Computed values

At the r²SCAN+U level, RbFeInF6 [C2] shows an energy above the hull (EAH) of 36 meV/atom and a density ρ of 3.77 g/cm³.

According to DFT (r2SCAN), V<sub>3</sub>W<sub>4</sub>Mo<sub>4</sub> [C2/m] has a Fermi-level density of states g(E<sub>F</sub>) in the presence of SOC of 0.43 per eV per atom.

At the r²SCAN+D3(BJ) level, GaTeH [P1] shows a frequency of the highest optical mode at Γ in the computed cell of 4354 cm^-1.

At the r²SCAN+rVV10 level, CsGdMnSe<sub>3</sub> [Cmcm] shows a volume per atom of 30.6 Å³ per atom. Experiment gives it a volume of 30.98 Å³/atom (153 K, diffraction).

At the r²SCAN+rVV10 level, amorphous As7Se65Te28 (remark: a learned potential made the glass; its conductivities tend to be high) shows a minimum thermal conductivity at room temperature (Cahill-Pohl model) of 0.24 W m⁻¹ K⁻¹, a high-temperature limit of the Cahill-Pohl minimum thermal conductivity of 0.24 W m⁻¹ K⁻¹, a longitudinal speed of sound of 2.09 km s⁻¹ and a transverse sound velocity of 1.12 km s⁻¹.

According to r²SCAN+rVV10, 2H-vanadium(IV) sulfide has a pressure derivative of the band gap of -91.3 meV/GPa, a calculated slope of E<sub>g</sub> versus the natural logarithm of volume of 3.23 eV, a calculated direct band gap deformation potential ∂E<sub>g</sub>,dir/∂ln V of -0.87 eV, a normalized volume derivative of the magnetic moment, (V/M)(dM/dV) of 0.37 and an inverse volume compressibility of 35.3 GPa.

According to DFT (r2SCAN), Zr<sub>3</sub>Rh<sub>4</sub> [R-3] has a zirconium 4d density of states at the Fermi energy per eV per zirconium atom of 0.66 and a rhodium 4d density of states at the Fermi energy per eV per rhodium atom of 0.35.

At the r²SCAN+rVV10 with HSE06 band edges level, a film of Fm-3m NaF(100) on P6<sub>3</sub>mc CdSe(10-10), coincidence cell 2 shows an E<sub>v</sub>(NaF) - E<sub>v</sub>(CdSe) of -3.75 eV and an E<sub>c</sub>(NaF) - E<sub>c</sub>(CdSe) of 3.63 eV.

At the r²SCAN+U level, CaY<sub>3</sub>Ti<sub>4</sub>O<sub>12</sub> [P1] shows a second-order elastic constant C<sub>45</sub> of -2.6 GPa, a second-order elastic constant C<sub>46</sub> of 0.8 GPa and a second-order elastic constant C<sub>56</sub> of -2.3 GPa.

At the DFT (PBEsol) level, Mn<sub>4</sub>Fe<sub>2</sub>PtNi<sub>3</sub> [P4mm] shows a heat of formation of 0.05 eV/atom.

According to DFT (r2SCAN), TlZr<sub>4</sub>Te<sub>5</sub> [P-6m2] has an average surface energy of the equilibrium crystal shape of 0.39 J m-2, a largest {hkl} Wulff area fraction of 66 %, a flatness of the crystal's equilibrium form of 3.92, an elongation ratio of the Wulff shape of 1, a sphericity of the equilibrium crystal shape of 0.68 and an E<sub>f</sub> of a 5 nm nanoparticle of -0.826 eV/atom.

According to r²SCAN+rVV10, Sb<sub>58</sub>Se<sub>42</sub> glass (remark: a learned potential made the glass) has a density ρ of 5.62 g/cm³.